DFT results

formula & symmetry & case & theory & remark & atomic volume [Å3/atom] & lab value \\
\hline
tetragonal Cd2SnSiP4 & I-4 & +1.2% biaxial strain in the (110) plane & PBEsol & - & 23.3 & - \\
tetragonal Ga2Te5 (digallium pentatelluride) & I4/m & -2.4% biaxial strain in the (001) plane & WC & - & 29.4 & - \\
tetragonal CdInGaSnAs4 & I-4 & - & LDA & - & 25.8 & - \\
KIBr & I4/mmm & - & r2SCAN+rVV10 & - & 39.1 & - \\
triclinic Cu6Zn3As4S12 & P1 & - & r2SCAN & - & 19.1 & - \\
tetragonal TaPd6Sn & P4/mmm & - & HSE06 & - & 15.6 & - \\
HfMn3Rh4 & Im-3m & - & r2SCAN & - & 14.8 & - \\
trigonal Pd9InSb2 & P-3m1 & - & LDA & - & 15.5 & - \\
trigonal BaMg2Bi2 & P-3m1 & - & r2SCAN+rVV10 & - & 33.8 & volume = 33.63 Å³/atom (diffraction) \\
SrLa8Zr7N16 & P-1 & - & r2SCAN & - & 15.1 & - \\
tetragonal Cd2SnGeAs4 & I-42m & - & BEEF-vdW & - & 28.6 & - \\
triclinic OsCl2F3 & P-1 & - & r2SCAN+rVV10 & - & 18.9 & - \\
cubic ScTiCoZn & F-43m & - & r2SCAN & - & 15.8 & - \\
hexagonal Co3Al9Si & P63/mmc & - & r2SCAN & - & 13.4 & - \\
fcc aluminium & - & - & EAM (force field) & - & 16.4 & volume = 16.60 Å³/atom (diffraction) \\
PtTe & P63mc & - & r2SCAN+D4 & - & 23.9 & PtTe (P63/mmc): volume = 19.93 Å³/atom (diffraction) \\
monoclinic MgSc3ZrN5 & Cm & - & r2SCAN & - & 11.4 & - \\
trigonal IrPt2Al2 & P-3m1 & at 10 GPa & vdW-DF-cx & - & 14.6 & - \\
tetragonal Zn2STe & P-4m2 & -0.8% uniaxial strain along [001] & PBEsol & - & 23.3 & - \\
tetragonal CaPt5As & P4/mmm & - & r2SCAN & - & 16.8 & - \\
orthorhombic Fe8Mn3Pt2Ni3 & Amm2 & - & PBEsol & doubtful & 11.5 & - \\
Sc4Ir3Pd & P4/mmm & - & r2SCAN & - & 16.9 & - \\
cassiterite (stannic oxide) & - & - & vdW-DF-cx & - & 12.7 & volume = 11.92 Å³/atom (diffraction) \\
tetragonal PbGeP2 & I-42d & - & HSE06 & - & 23.8 & - \\
hexagonal Mg2Co3Sn & P63/mmc & - & r2SCAN & - & 15.3 & - \\
orthorhombic MnFe3Co3Pt & Pmm2 & +0.8% biaxial strain in the (010) plane & r2SCAN & - & 12.4 & - \\
monoclinic Ta4NbW & C2/m & +0.8% biaxial strain in the (010) plane & PET-OMAD-S (machine-learned potential) & - & 17.4 & - \\
RbAgCdSe2 & I-4m2 & - & PBEsol & - & 26.4 & - \\
cubic C6N4 (TCNE) & Pm-3m & - & HSE06+D3 & - & 6.4 & - \\
tetragonal Cs2UIBr5 & I4mm & - & r2SCAN+U & - & 41.2 & - \\
Hf2WPt & P4/mmm & - & HSE06 & - & 18.2 & - \\
tetragonal InSn & P4/nmm & 2 + 2 superlattice & PBEsol & - & 26.0 & - \\